Calculated properties

[a Pourbaix diagram (r2SCAN, with tabulated energies of ions and oxides)] LaZn2PN4 (space group I-42m), pH: 7: Pourbaix decomposition energy at pH 7 and 1.23 V = 2.93 eV atom⁻¹, fraction of atoms, not counting oxygen and hydrogen, that pass into solution or the gas phase at pH 7 and a potential of 1.23 V = 75 %, Pilling–Bedworth ratio for the O-containing solids formed at pH 7 and 1.23 V = 0.8